First-principles data

Q: What does r²SCAN give for MgZr2Fe (P4/mmm)?
A: The energy above hull is 106 meV/atom, the cohesive energy is 4.42 eV/atom, the states at Fermi level is 0.64 per eV per atom, the unenhanced Sommerfeld coefficient is 6.00 mJ/(mol K²) and the density is 5.53 g/cm³.

Q: What does r²SCAN give for LaRhGe3 (I4mm)?
A: The energy above hull is 0.0 meV/atom, the cohesive energy is 5.00 eV/atom, the states at Fermi level is 0.31 per eV per atom, the unenhanced Sommerfeld coefficient is 3.65 mJ/(mol K²) and the density is 7.69 g/cm³.
In the lab, it shows a Sommerfeld coefficient of 4.92 mJ/(mol K²) (by heat capacity, on a single crystal).

Task: estimate the r²SCAN+U result for CrPO2 (P2/c).
Answer: energy above hull 444 meV/atom, states at Fermi level 0.12 per eV per atom, unenhanced Sommerfeld coefficient 1.12 mJ/(mol K²) and density 4.28 g/cm³

Q: What does r²SCAN give for Ta2PdAl3 (P63/mmc)?
A: The energy above hull is 0.0 meV/atom, the cohesive energy is 5.71 eV/atom, the states at Fermi level is 0.29 per eV per atom, the unenhanced Sommerfeld coefficient is 4.14 mJ/(mol K²), the density is 9.88 g/cm³ and the formation energy with spin-orbit coupling is -0.576 eV/atom.